Calculated properties

Crystal, Space group, experimental value, Method, Remark, Formation energy from the elements [eV atom⁻¹]
GeSi2, P-3m1, -, r2SCAN+rVV10, -, 0.0
NbVCl6, P2/m, -, r2SCAN+U+rVV10, -, -1.5
Sr5Hg3, I4/mcm, -, r²SCAN, -, -0.4
IrPt2Ge4, C2/m, -, SOGGA, doubtful: it includes the strain energy of another functional's geometry, -0.4
SrMgCuZn, R3m, -, HSE06, -, -0.1
BaAs, P-62m, -, r²SCAN, -, -1.3
LaAl3N4, I-42m, -, r²SCAN, -, -1.3
CuAsSe2, Pnma, "CuAsSe2 (phase not stated): formation enthalpy -73.8 kJ/mol (298 K, EMF)", r2SCAN+rVV10, -, -0.1
PdV2O6, P-1, -, r2SCAN+U, -, -1.9
MgMn2GeO6, R3, -, PBEsol, -, -2.0
USi3, Pm-3m, formation enthalpy -128.9 kJ/mol (tellurium reaction calorimetry), "BEEF-vdW, with its ensemble's spread", -, -0.4
C17H14ClNO5, P-1, -, r2SCAN+rVV10, -, -0.3